First-principles data

RuIr3Ga4 (Im-3m) by PBEsol => mean linear expansion coefficient α at 300 K 9.449 ppm/K, Grüneisen γ(300 K) 2.400, Cp(300 K) 193.84 J/(mol K), entropy (298.15 K) 269.76 J/(mol K)
GaIn3O6 (R-3, rhombohedral) by a learned potential, harmonic, at constant volume, without any electrons' part, on a structure that the potential relaxed and DFT didn't => harmonic heat capacity at 298 K by a learned potential 192 J/(mol K)
L12 LaPb3 (Pm-3m) by PET-OMAD-S (machine-learned potential) => mean linear expansion coefficient α at 300 K 25.49 ppm/K, Grüneisen γ(300 K) 2.444, Cp(300 K) 104.56 J/(mol K), entropy (298.15 K) 230.80 J/(mol K) [measured: linear thermal expansion coefficient = 17.7 10⁻⁶/K (298 K, thermal expansion measured between 77 and 900 K)]
TaZn2 (P6_3/mmc, hexagonal) by r2SCAN => phonon entropy at 50 K 7.5 J/(mol K), phonon entropy at 100 K 31.2 J/(mol K), phonon entropy at 200 K 71.7 J/(mol K), phonon entropy at 298 K 99.0 J/(mol K), phonon entropy at 600 K 149.7 J/(mol K), phonon entropy at 1000 K 187.5 J/(mol K)
Ga2MgSe3Te (P1, triclinic) by r2SCAN+rVV10 => heat capacity at 50 K and constant volume 60.2 J/(mol K), heat capacity at 100 K and constant volume 112.7 J/(mol K), heat capacity at 200 K and constant volume 152.6 J/(mol K), heat capacity at 298 K and constant volume 163.8 J/(mol K), heat capacity at 600 K and constant volume 172.2 J/(mol K), heat capacity at 1000 K and constant volume 173.6 J/(mol K)
Y6Sb2PTe3 (C2/m) by r2SCAN+rVV10 => energy above the convex hull 14 meV atom⁻¹, cohesion energy 5.18 eV per atom, DOS(EF) 0.32 per eV per atom, Sommerfeld constant without mass enhancement 9.1 mJ/(mol K²), mass per unit volume 5.84 g cm⁻³, heat of formation with spin-orbit effects included -1.613 eV per atom
c-hafnium(IV) nitride (Hf3N4) by r2SCAN => phonon entropy at 50 K 11.2 J/(mol K), phonon entropy at 100 K 39.2 J/(mol K), phonon entropy at 200 K 93.8 J/(mol K), phonon entropy at 298 K 141.4 J/(mol K), phonon entropy at 600 K 245.0 J/(mol K), phonon entropy at 1000 K 329.7 J/(mol K)
FeGe3La (I4mm, tetragonal) by r2SCAN => heat capacity at 50 K and constant volume 41.5 J/(mol K), heat capacity at 100 K and constant volume 84.5 J/(mol K), heat capacity at 200 K and constant volume 111.0 J/(mol K), heat capacity at 298 K and constant volume 118.0 J/(mol K), heat capacity at 600 K and constant volume 123.0 J/(mol K), heat capacity at 1000 K and constant volume 124.0 J/(mol K)
YAlO3 (Pnma) by a learned potential, quasi-harmonic to first order, at constant pressure, on a structure that the potential relaxed and DFT didn't => heat capacity at constant pressure at 300 K by a learned potential 90.5 J/(mol K) [measured: heat capacity = 91.3 J/(mol K) (298 K, quoted from Aggarwal et al.)]
CePtIn (P-62m) by r2SCAN => heat capacity at 50 K and constant volume 40.8 J/(mol K), heat capacity at 100 K and constant volume 62.7 J/(mol K), heat capacity at 200 K and constant volume 71.4 J/(mol K), heat capacity at 298 K and constant volume 73.2 J/(mol K), heat capacity at 600 K and constant volume 74.4 J/(mol K), heat capacity at 1000 K and constant volume 74.7 J/(mol K)
Ba3CaO6Rh (R-3c, rhombohedral) by r2SCAN => phonon entropy at 50 K 23 J/(mol K), phonon entropy at 100 K 80 J/(mol K), phonon entropy at 200 K 190 J/(mol K), phonon entropy at 298 K 277 J/(mol K), phonon entropy at 600 K 453 J/(mol K), phonon entropy at 1000 K 590 J/(mol K)
As3Sb3Sc10 (P-62m, hexagonal) by r2SCAN => energy above the convex hull 71 meV atom⁻¹, cohesion energy 4.59 eV per atom, DOS(EF) 0.59 per eV per atom, Sommerfeld constant without mass enhancement 22.4 mJ/(mol K²), mass per unit volume 5.09 g cm⁻³, heat of formation with spin-orbit effects included -1.060 eV per atom
V2MnGa2 (C2/m) by r2SCAN => energy above the convex hull 64 meV atom⁻¹, cohesion energy 3.89 eV per atom, DOS(EF) 0.39 per eV per atom, Sommerfeld constant without mass enhancement 4.65 mJ/(mol K²), mass per unit volume 7.03 g cm⁻³
NiAl with In on 5 of 10 Al sites by r2SCAN (remark: it fails the test of stability) => relative volume change upon formation from the pure elements -15.0 %, formation enthalpy ΔHf -0.382 eV/atom, signed distance to the convex hull of competing phases (negative if stable) 0.066 eV/atom
CuScZr2 (P4mm, tetragonal) by r2SCAN => energy above the convex hull 49 meV atom⁻¹, cohesion energy 4.91 eV per atom, DOS(EF) 0.77 per eV per atom, Sommerfeld constant without mass enhancement 7.28 mJ/(mol K²), mass per unit volume 5.92 g cm⁻³
AuBa4BrI2 (P2/m, monoclinic) by r2SCAN+rVV10 => energy above the convex hull 28 meV atom⁻¹, cohesion energy 3.60 eV per atom, DOS(EF) 0.53 per eV per atom, Sommerfeld constant without mass enhancement 9.92 mJ/(mol K²), mass per unit volume 5.55 g cm⁻³, heat of formation with spin-orbit effects included -1.462 eV per atom